First-principles data

Hg2ZnSeTe2 (space group Imm2), at 3 GPa
functional: Stillinger-Weber (force field)
average volume per atom: 28.2 Å3/atom

La2Pt2Zn3 (space group C2/m)
functional: DFT-r2SCAN
d_NN(Pt–Zn): 2.63 angstrom
d_NN(La–Pt): 3.03 angstrom

Eu3Sc2Sb3O14 (space group Cm)
functional: DFT-r2SCAN
unsigned on-site spin magnetic moment (Eu, w/ SOC): 6.42 Bohr magnetons
total spin moment (SOC included): 19.90 μB per formula unit

Im-3m Cr(100) on F-43m GaN(100)
functional: r2SCAN+rVV10
minimum atom–atom distance between film and substrate: 1.99 angstrom
interfacial dipole energy: -3.38 eV

Y2ScNiCu2Al3 (space group Amm2)
functional: DFT-r2SCAN
bandwidth of hyperbolic dispersion: 0.00 eV
mean interband ε″ (800–2500 nm): 29

Sr4SbS2 (space group Cmcm)
functional: r2SCAN+rVV10 shifted to the HSE06 gap
refractive index along the a axis at 589 nm: 2.71
refractive index along the b axis at 589 nm: 2.41
refractive index along the c axis at 589 nm: 2.45

Hf2Ti3Ni2 (space group C2/m)
functional: DFT-r2SCAN
compression modulus: 136 GPa

CsSrVSe4 (space group P2_1/m)
functional: r2SCAN+rVV10
absolute value of eQV_zz/h at the strontium nucleus: 29.8 MHz
frequency of the uppermost Sr NQR line: 4.76 MHz
V_zz at the V nucleus: -1.36 ×10²¹ V/m²
η_Q(V): 0.18
absolute value of eQV_zz/h at the vanadium nucleus: 1.71 MHz
frequency of the uppermost V NQR line: 0.365 MHz

CaPtCuGa2 (space group I-4m2)
functional: DFT-r2SCAN
intraband plasma frequency: 6.08 eV
rms band velocity at the Fermi level: 7.45 ×10⁵ m/s
electrical resistivity times electron MFP: 10.5 ×10⁻¹⁶ Ω m²
minimum plasma energy ħω_p: 5.41 eV
max. plasma freq.: 6.39 eV
resistivity scaling figure of merit ρλ for the best axis: 9.39 ×10⁻¹⁶ Ω m²

TlGe2BO6 (space group I4_1/a)
functional: DFT-r2SCAN
ΔH_f: -1.86 eV per atom

Zr2Rh3Zn2 (space group C2/m)
functional: DFT-r2SCAN
electron occupation of the 4d subshell per zirconium atom: 3.0
DOS-weighted average of E − E_F over occupied Zr 4d states: -2.84 eV
electron occupation of the 4d subshell per rhodium atom: 8.4
DOS-weighted average of E − E_F over occupied Rh 4d states: -2.82 eV
electron occupation of the 3d subshell per zinc atom: 10
DOS-weighted average of E − E_F over occupied Zn 3d states: -7.34 eV

AuCrTe2 (space group R-3m)
functional: r2SCAN+rVV10
mean atoms-in-molecules (AIM) basin volume for Au: 34.0 Å3
mean atoms-in-molecules (AIM) basin volume for Cr: 12.1 Å3
mean atoms-in-molecules (AIM) basin volume for Te: 32.5 Å3

ZrPdPtSi2 (space group I-4m2)
functional: DFT (LDA)
ΔH_f: -0.88 eV per atom

(0001)-oriented LaCrTeO6 surface (space group P-31c), terminated by half a plane of La, with 3 O beneath
functional: r2SCAN+U
calculated E_g(surface): 2.35 eV

barium hexafluorozirconate (BaZrF6) (space group Cmme), point defect Zr(Ba)
functional: r2SCAN with HSE06 band edges
charge-state transition level (3+/2+) referenced to the VBM: 0.58 eV
charge-state transition level (3+/2+) under the CBM: 8.13 eV
charge-state transition level (2+/1+) referenced to the VBM: 6.46 eV
charge-state transition level (2+/1+) under the CBM: 2.25 eV
charge-state transition level (1+/0) referenced to the VBM: 7.23 eV
charge-state transition level (1+/0) under the CBM: 1.49 eV

Ca4MnTa3N8 (space group R-3m)
functional: DFT-r2SCAN
density of states at the Fermi level with spin-orbit coupling: 0.25 per eV per atom
E_coh (SOC): 5.85 eV per atom

CaGe2O5 (space group Pbam), interstitial O
functional: r2SCAN with HSE06 band edges
remark: further charges may be stable
ZPL position for hole capture by a center of charge -1: 2.78 eV
relaxation energy E_rel (hole capture, initial charge -1): 2.14 eV

Sr2SnS3F2 (space group Pnma)
functional: r2SCAN shifted to the HSE06 gap
lowest photon energy with direct absorption coefficient α_dir ≥ 1 μm⁻¹: 3.24 eV
calculated absorption onset energy minus bandgap: 0.04 eV
lowest photon energy with direct absorption coefficient α_dir ≥ 10 μm⁻¹: 4.18 eV
coefficient of direct absorption for 589 nm light: 0.00 per μm
ideal solar cell efficiency η (thickness L = 0.5 μm, direct absorption): 2.5 %

NaClF2 (space group P6_3/mmc)
functional: r2SCAN shifted to the HSE06 gap
n_⊥c (λ = 589 nm): 1.38
refractive index along the c axis at 589 nm: 1.91

uranyl chloride (UO2Cl2) (space group Pnma), point defect S(Cl)
functional: r2SCAN with HSE06 band edges
number of singly occupied orbitals in the +3 charge state: 0.00
number of singly occupied orbitals in the +1 charge state: 0.00
number of singly occupied orbitals in the 0 charge state: 1
number of singly occupied orbitals in the -1 charge state: 0.00

ZrRhAg2 (space group I4/mmm)
functional: DFT-r2SCAN
400–700 nm absorption cross section per volume of a sphere in water in the small-particle limit: 7.0 μm²/μm³
700–1350 nm absorption cross section per volume of a sphere in water in the small-particle limit: 4.0 μm²/μm³

Pd8GaAs2 (space group Immm)
functional: DFT-r2SCAN
bare intraband plasma frequency ħω_p: 4.10 eV
minimum unscreened plasma energy over polarizations: 3.74 eV
plasmonic figure of merit −ε′/ε″ at 633 nm: 0.14
α_s (opaque sample): 39 %
fraction of daylight transmitted by a 10-nm-thick film: 22 %
bandwidth of hyperbolic dispersion: 0.00 eV

Nb6W5Mn (space group Immm)
functional: DFT-r2SCAN
density of states at the Fermi level with spin-orbit coupling: 0.58 per eV per atom
E_coh (SOC): 6.60 eV per atom

Tm (space group R-3m)
functional: DFT-r2SCAN
average volume per atom: 30.3 Å3/atom
observed: Tm (P63/mmc): volume = 30.27 Å³/atom (diffraction)